GW (G₀W₀@r²SCAN) run on ordered Cd₀.₂Zn₀.₈Se [R3m] finished: calculated VBM–CBM gap = 2.16 eV; vs observed: Cd0.2Zn0.8Se (alloy, zincblende, F-43m): band gap 2.37 eV (film, 300 K, spectroscopic ellipsometry)